DFT results

[LDA] MnFe₂Al (space group Fm3̄m) (remark: not the ground state): total magnetic moment per atom = 0.5 μB/atom [measured: saturation moment per atom = 0.395 μB (magnetization)]